{"formula": "GaSrLiN₂", "sg": "C2/m", "case": "site: Sr1", "xc": "r²SCAN+U ΔSCF, scaled to measurement", "estimated energy of Ce³⁺'s lowest 4f-5d absorption [eV]": 2.63}
{"formula": "AlYB₂O₆", "sg": "C2/c", "xc": "r²SCAN+U ΔSCF, scaled to measurement", "estimated energy of Ce³⁺'s lowest 4f-5d absorption [eV]": 3.83}
{"formula": "monoclinic Gd₂SiO₅", "xc": "r²SCAN+U ΔSCF, scaled to measurement", "estimated energy of Ce³⁺'s lowest 4f-5d absorption [eV]": 3.24}
{"formula": "LaNaSiO₄", "sg": "Pnma", "xc": "PBEsol ΔSCF, scaled to measurement", "estimated energy of Ce³⁺'s lowest 4f-5d absorption [eV]": 3.50}
{"formula": "Al₆La₄O₁₅", "sg": "C2/c", "xc": "r²SCAN+U ΔSCF, scaled to measurement", "estimated energy of Ce³⁺'s lowest 4f-5d absorption [eV]": 3.87}
{"formula": "monoclinic Al₂Lu₄O₉", "xc": "r²SCAN+U ΔSCF, scaled to measurement", "estimated energy of Ce³⁺'s lowest 4f-5d absorption [eV]": 3.11}